Co5Mn3Te8 (space group P-4m2) / r2SCAN meta-GGA / average volume per atom: 28.1 A^3/atom
In<sub>3</sub>PAs<sub>2</sub> (space group P3m1, no. 156) / r2SCAN+rVV10 / average volume per atom: 27.2 A^3/atom
boron oxide (space group P3<sub>2</sub>, no. 145) / r2SCAN meta-GGA / average volume per atom: 7.3 A^3/atom [measured: B2O3 (P3121): volume = 9.05 Å³/atom (diffraction)]
chalcopyrite CuInSe2 (space group I-42d) / DFT (PBEsol) / average volume per atom: 24.1 A^3/atom [measured: volume = 24.30 Å³/atom (293 K, diffraction)]
Li<sub>2</sub>Sn<sub>4</sub>Sb<sub>3</sub> (space group R-3m, no. 166) / DFT (PBEsol) / average volume per atom: 25.0 A^3/atom
InSiGeNbO<sub>8</sub> (space group I-4m2, no. 119) / DFT (PBEsol) / average volume per atom: 11.0 A^3/atom
fluorite-type AuIn<sub>2</sub>, ε<sub>biax</sub> = -0.8% in the (001) plane / PBE+D3 / average volume per atom: 23.8 A^3/atom [measured: unstrained AuIn2 (Fm-3m): volume = 22.91 Å³/atom (diffraction)]
LiAgCoF6 (space group P42nm) / r2SCAN meta-GGA / average volume per atom: 11.9 A^3/atom
B1 cesium chloride / DFT (PBEsol) / average volume per atom: 41.0 A^3/atom [measured: volume = 43.24 Å³/atom (diffraction)]
KPd<sub>2</sub>Ag (space group R-3m, no. 166) / r2SCAN meta-GGA / average volume per atom: 20.2 A^3/atom
Ta<sub>2</sub>WFe (space group Fm-3m, no. 225) / r2SCAN meta-GGA / average volume per atom: 15.6 A^3/atom
KOsGe<sub>2</sub> (space group R-3m, no. 166) / r2SCAN+rVV10 / average volume per atom: 22.9 A^3/atom
La<sub>3</sub>CdHg<sub>2</sub> (space group P-3m1, no. 164) / r2SCAN meta-GGA / average volume per atom: 29.8 A^3/atom
GaBP<sub>2</sub> (space group P-4m2, no. 115), ε<sub>biax</sub> = +3% in the (001) plane / SevenNet-l3i5 (machine-learned potential) / average volume per atom: 15.5 A^3/atom
TlBCl<sub>4</sub> (space group I-42m, no. 121) / r2SCAN meta-GGA / average volume per atom: 28.8 A^3/atom
In<sub>2</sub>NP (space group P3m1, no. 156) / DFT-LDA / average volume per atom: 19.5 A^3/atom
RbTeF<sub>7</sub> (space group R3m, no. 160) / DFT (PBE) / average volume per atom: 28.6 A^3/atom
BaGa<sub>2</sub>As<sub>2</sub> (space group R-3m, no. 166) / DFT (PBE) / average volume per atom: 26.8 A^3/atom [measured: BaGa2As2 (P21/c): volume = 25.62 Å³/atom (200 K, diffraction)]
NaYSe<sub>2</sub> (space group R-3m, no. 166) / PET-OMAD-S (machine-learned potential) / average volume per atom: 25.0 A^3/atom
Hf2VN3 (space group P-3m1) / DFT-LDA (remark: doubtful) / average volume per atom: 10.1 A^3/atom
ZnThN<sub>2</sub> (space group P6<sub>3</sub>/mmc, no. 194) / r2SCAN meta-GGA / average volume per atom: 18.2 A^3/atom
CuHgSCl (space group Pmma, no. 51) / r2SCAN+D4 / average volume per atom: 22.3 A^3/atom [measured: CuHgSCl (Pbam): volume = 22.36 Å³/atom (diffraction)]
NbMoB<sub>4</sub> (space group P6/mmm, no. 191) / vdW-DF3-opt2 / average volume per atom: 9.0 A^3/atom
rock-salt ScN (space group Fm-3m), +1.5% biaxial strain in the (001) plane / WC / average volume per atom: 11.5 A^3/atom [measured: unstrained ScN (Fm-3m): volume = 10.94 Å³/atom (diffraction)]
HfSnS<sub>4</sub> (space group I-4, no. 82) / DFT (PBE) (remark: doubtful: it relaxed to a cell whose proportions differ from the given one's by over 8%) / average volume per atom: 31.9 A^3/atom
SrPd (space group Pm-3m, no. 221) / r2SCAN meta-GGA / average volume per atom: 25.4 A^3/atom
MgNi<sub>2</sub>Ge<sub>2</sub> (space group I4/mmm, no. 139) / DFT (PBE) / average volume per atom: 15.7 A^3/atom
BaSbS<sub>2</sub>F (space group Pc, no. 7) / r2SCAN+rVV10 / average volume per atom: 25.6 A^3/atom
Be<sub>4</sub>Al<sub>5</sub>B<sub>11</sub>O<sub>28</sub> (space group P1, no. 1) / r2SCAN meta-GGA / average volume per atom: 8.3 A^3/atom
Rb3Mo7S14F3 (space group C2/m) / r2SCAN+rVV10 / average volume per atom: 20.6 A^3/atom
Sr<sub>2</sub>MgGe<sub>2</sub>O<sub>7</sub> (space group P-42<sub>1</sub>m, no. 113) / r2SCAN meta-GGA / average volume per atom: 14.8 A^3/atom
C (space group Fd-3m) / WC / average volume per atom: 5.8 A^3/atom [measured: volume = 5.67 Å³/atom (323 K, diffraction)]